First-principles data

## Ni2P [P-62m]
DFT (r2SCAN) results
vibrational free energy at 50 K: 41 meV/atom
vibrational free energy at 100 K: 38 meV/atom
vibrational free energy at 200 K: 23 meV/atom
vibrational free energy at 298 K: -1 meV/atom
vibrational free energy at 600 K: -117 meV/atom
vibrational free energy at 1000 K: -330 meV/atom

## C8H8FNO [No. 9]
r2SCAN+rVV10 results
effective mass of electrons: 1.30 m_e

## ordered In0.5Ga0.5O [No. 166]
DFT (r2SCAN) results
R at λ = 450 nm: 46 %
R at λ = 550 nm: 39 %
R at λ = 633 nm: 35 %
R at λ = 650 nm: 35 %

## ordered In0.5Ga0.5N [No. 166], -0.8% isotropic strain within the (10-10) plane
DFT-PBEsol results
minimum optical phonon frequency ω_min at the Γ point (imaginary modes negative): 112.4 1/cm

## Se4 Sn1 Zn2 [No. 121], substitutional In impurity at the Sn site, substituted fraction x = 1/5
hybrid DFT (HSE06) results
remark: doubtful: the run may have ended in a false, metastable or unconverged electronic or spin state
theoretical energy gap between occupied and unoccupied states: 0.000 eV

## γ-indium monoselenide [No. 160]
DFT-PBEsol results
enthalpy of formation: -0.48 eV/atom
measured: formation enthalpy -118 kJ/mol (powder, 298 K, standard enthalpy from Barin's thermochemical tables)

## Ca1 Ga5 Pd1 Pt1 [No. 44], (100)-oriented surface, film thickness 9.8 Å
DFT (r2SCAN) results
workfunction: 4.17 eV

## B3 Ca1 Ga1 O7 [No. 67]
DFT (r2SCAN) results
E(VB) − E(VB−1): 0.12 eV

## ordered Hf0.375Zr0.625N [No. 166]
DFT (r2SCAN) results
elastic modulus c11: 473 GPa
elastic modulus c12: 150 GPa
elastic modulus c13: 184 GPa
elastic modulus c33: 431 GPa
elastic modulus c44: 195 GPa
elastic modulus c14: -47.0 GPa

## Al2 As2 Sr1 [No. 10]
r2SCAN shifted to the HSE06 gap results
theoretical absorption onset relative to the band gap: 0.92 eV
direct absorption edge (α = 10 μm⁻¹): 2.52 eV
α at 589 nm (direct transitions only): 2.2 per μm
ideal PCE at 0.5 μm absorber thickness (direct transitions only): 13.7 %

## ZnSnO2 [Pnnm], carriers: electrons
hybrid DFT (HSE06) results
effective mass m* of electrons along the axis of smallest mass from the HSE06 hybrid functional: 0.28 m_e
largest principal electron effective mass (HSE06): 0.45 m_e
assured electron DOS mass mde calculated with the HSE06 hybrid functional: 0.59 m_e
Nv*K* (electrons, HSE06): 2.1
assured n-type complexity factor calculated with the HSE06 hybrid functional: 2
minimum same-k energy spacing from the lowest conduction band to the next near the conduction band minimum in HSE06: 0.04 eV

## B1 Bi1 Hf2 [No. 194], F in an interstitial position
DFT (r2SCAN) results
binding energy of a single interstitial F atom: 2.61 eV
relaxation volume Ω_rel of an interstitial fluorine atom: 11.5 Å3
M_tot(host cell + one F atom) − M_tot(host cell): 0.00 μB

## Ge3 La2 Zn6 [No. 189]
DFT (r2SCAN) results
principal EFG component Vzz at the La site: -3.82 ×10²¹ V/m²
(Vxx − Vyy)/Vzz at the La site: 0.00
magnitude of the La quadrupole coupling constant: 19.0 MHz
highest La NQR frequency: 4.08 MHz
principal EFG component Vzz at the Ge site: 4.79 ×10²¹ V/m²
(Vxx − Vyy)/Vzz at the Ge site: 0.02

## F6 Ni1 Rh1 [No. 225]
r2SCAN+U results
number of 3d electrons per nickel atom in filled states: 8.1
barycentre of the filled part of the Ni 3d band referenced to the valence band edge Ev: -2.96 eV
number of 4d electrons per rhodium atom in filled states: 6.6
barycentre of the filled part of the Rh 4d band referenced to the valence band edge Ev: -3.38 eV
number of 2p electrons per fluorine atom in filled states: 5.6
barycentre of the filled part of the F 2p band referenced to the valence band edge Ev: -3.88 eV

## Ag7 F12 Rh1 [No. 148]
DFT (r2SCAN) results
Rh atomic magnetic moment μ(Rh): 0.23 μB

## h-TiAl2
DFT (r2SCAN) results
number of 3d electrons per titanium atom in filled states: 3.1
centre of gravity of the occupied Ti 3d states with respect to the Fermi energy: -1.66 eV
number of 3p electrons per aluminum atom in filled states: 2.3
centre of gravity of the occupied Al 3p states with respect to the Fermi energy: -3.63 eV

## Ag1 Cu2 S4 Ta1 [No. 111]
DFT (r2SCAN) results
barycentre of the filled part of the S 3p band referenced to the valence band edge Ev: -3.48 eV

## Cl5 Fr2 P1 [No. 107]
r2SCAN+rVV10 results
E_hull: 34 meV/atom
calculated density: 3.96 g/cc
formation energy with SOC: -1.547 eV/atom

## O1 Sb2 Se2 [No. 12]
HLE16 results
effective mass of electrons: 0.52 m_e

## Cl7 Ge2 Tl3 [No. 139]
r2SCAN+rVV10 shifted to the HSE06 gap results
zero-frequency electronic refractive index: 2.38
high-frequency dielectric constant: 5.65
refractive index at 589 nm: 2.55
Δn (long-wavelength limit): 0.122
birefringence at 589 nm: 0.104
direct absorption edge (α = 1 μm⁻¹): 1.71 eV

## ordered Ga0.5Al0.5N [No. 156], (11-20)-oriented surface, GaAlN2 termination above GaAlN2
DFT (r2SCAN) results
out-of-plane displacement of outer gallium atoms (positive away from the slab centre): -0.17 Å
out-of-plane displacement of outer aluminum atoms (positive away from the slab centre): -0.22 Å

## FeSi2 (iron disilicide) [No. 64], small electron polaron
DFT (r2SCAN) results
remark: no self-trapped carrier was found
EST: 0.00 eV

## Li1 S5 Sr2 U1 [No. 36]
DFT (r2SCAN) results
theoretical direct gap Eg^dir: 1.12 eV
theoretical Eg (with SOC): 0.86 eV

## KNaCu2Te2 [P-3m1]
DFT-PBEsol results
enthalpy of formation: -0.50 eV/atom